Simulation summary

At the r²SCAN level, Gd2Ti2O7 [Fd-3m] shows an energy of formation of -3.59 eV per atom. Measurements on Gd2Ti2O7 (Fd-3m) find a formation enthalpy of -3823 kJ/mol (high-temperature oxide melt solution calorimetry).
At the rev-vdW-DF2 level, hcp Si shows a calculated band gap of 0.00 eV. Experimentally, Si (cubic, Fd-3m) has a band gap of 1.11 eV.